First-principles data

Measurements on NbSe2 (P63/mmc) find a volume of 21.44 Å³/atom (diffraction), a density of 6.3 g/cm³ (hexagonal, 298 K) and a bulk modulus of 41 GPa. r2SCAN+rVV10 predicts that 2H-NbSe₂ [#194] has a zero-point lattice expansion ΔV/V of 0.27 % of volume, an equilibrium volume at 300 K of 22.53 Å³/atom, a ρ(300 K) of 6.16 g/cm³, a static bulk modulus B0 of 33 GPa, a bulk modulus B at 0 K of 32 GPa and a bulk modulus B at 300 K of 31 GPa.